When Al1 La2 Rh2 Si1 in P4mm is calculated with TM, the cell volume per atom is 21 A^3/atom.
When F19 Li3 Zr4 in P1̄ is calculated with r2SCAN, the cell volume per atom is 13 A^3/atom. Measurements on it find a volume of 13.19 Å³/atom (294 K, diffraction).
When Ge1 Rh8 Sb2 in Immm is calculated with r2SCAN, the cell volume per atom is 16 A^3/atom.
When Bi4 Sn3 in P4̄3m is calculated with r²SCAN+rVV10, the cell volume per atom is 37 A^3/atom.